Calculated properties

NaMnCl3 (R-3), +3% biaxial strain in the (11-20) plane | HSE06 | maximum local spin moment 4.628 μB | strain energy per atom 5.617 meV atom⁻¹ | average in-plane normal stress (+ tensile, − compressive) 1.212 GPa
FeScF$_6$ (R-3), on the lattice of FeAuF6 | LDA | maximum local spin moment 4.138 μB
Na$_2$MnSnSe$_4$ (I-4) | r2SCAN | maximum local spin moment 4.403 μB
MnCd$_3$Se$_4$ (P-42m) | HLE17 | maximum local spin moment 4.464 μB
Sm$_2$CN$_2$O$_2$ (P-3m1) | HSE12s | maximum local spin moment 4.890 μB
RbVCl$_3$ (P6$_3$/mmc) | PBEsol (remark: not the ground state) | maximum local spin moment 1.884 μB [experiment: ordered moment 2.31 μB (for V, neutron diffraction)]
CdMn$_2$SnO$_6$ (R3), on the lattice of ZnMn2SnO6 | PBEsol | maximum local spin moment 3.664 μB
Hg$_6$Zn$_{11}$FeSe$_{18}$ (P31m) | LDA (remark: doubtful: the moment doesn't fit the electron count, so bands are partly filled on this k-mesh) | maximum local spin moment 3.497 μB
MgNiSn$_2$O$_6$ (R3) | optB86b-vdW | maximum local spin moment 1.562 μB
Fe2Ga2S5 (P63/mmc), sheet, 1 layer | r2SCAN+SOC (remark: not the ground state) | maximum local spin moment 3.544 μB | maximum absolute local orbital moment 0.087 μB
MnHfF6 (Fm-3m) | r2SCAN | maximum local spin moment 4.450 μB
CuRhF$_6$ (P-31c) | r2SCAN | maximum local spin moment 0.937 μB
Mn2CoAl (F-43m), -0.75% biaxial strain in the (110) plane | PBEsol (remark: doubtful) | maximum local spin moment 2.373 μB | strain energy per atom 1.762 meV atom⁻¹ | average in-plane normal stress (+ tensile, − compressive) -3.260 GPa
MnCr$_2$SnO$_6$ (R3) | SCAN0 | maximum local spin moment 4.584 μB
Pr$_2$Fe$_2$O$_3$Se$_2$ (I4/mmm), -1.5% biaxial strain in the (001) plane | HISS | maximum local spin moment 3.279 μB
MoInO$_4$ (0 1 0) surface (Cmmm), 10.2 Å film | HSE06 (remark: doubtful: the run may have ended in a false, metastable or unconverged electronic or spin state) | maximum local spin moment 0.982 μB